First-principles data

[DFT-r2SCAN] MgZn2-type ScFe2: net magnetic moment = 1.14 μB per atom [experimental value: net moment 0.967 μB/atom (at 4.2 K, by magnetometry)]
[DFT-r2SCAN] Sc2Au2CdCu (space group I4/mmm): density = 10.12 g/cm³, mean distance to the nearest neighbour = 2.872 Å, lattice constant a = 4.975 Å, lattice constant c = 17.50 Å, mean distance from the Cd site to its 10 nearest neighbours = 2.882 Å
[DFT-HSE06] LaHgHfSb3 (space group P21/m): volume = 27.3 Å³ per atom
[DFT-r2SCAN] Ni2RhCu (space group I4/mmm): log moment slope with log volume = 1.15, hydrostatic bulk modulus = 212 GPa
[DFT-r2SCAN] Sc5O2 (space group C2/c): density = 3.64 g/cm³, energy above competing phases = 47 meV/atom, cohesive energy = 5.48 eV/atom, states at Fermi level = 0.17 per eV per atom
[DFT-HSE06] Si5Ge (space group P3m1): lowest optical phonon at the zone centre (negative if imaginary) = 91.11 cm⁻¹
[Boltzmann equation in r²SCAN] ordered GaSb0.5P0.5 (space group I-42d): share of the lattice thermal conductivity that is tunnelling between modes at 300 K by the Boltzmann equation in r2SCAN = 0.50 %, ratio of the best direction's lattice thermal conductivity to the worst's at 300 K by the Boltzmann equation in r2SCAN = 1.12, lattice thermal conductivity in its worst direction at 300 K by the Boltzmann equation in r2SCAN = 25.44 W/(m K), mean width of the phonons, as a share of their frequency, at 300 K by the Boltzmann equation in r2SCAN = 0.50 %, mean lattice thermal conductivity in r2SCAN at 300 K = 27.5 W/(m K)
[DFT-HSE06] SrIn2As2 (space group P2/m): calculated least direct gap = 0.88 eV, calculated band gap with spin-orbit coupling = 0.87 eV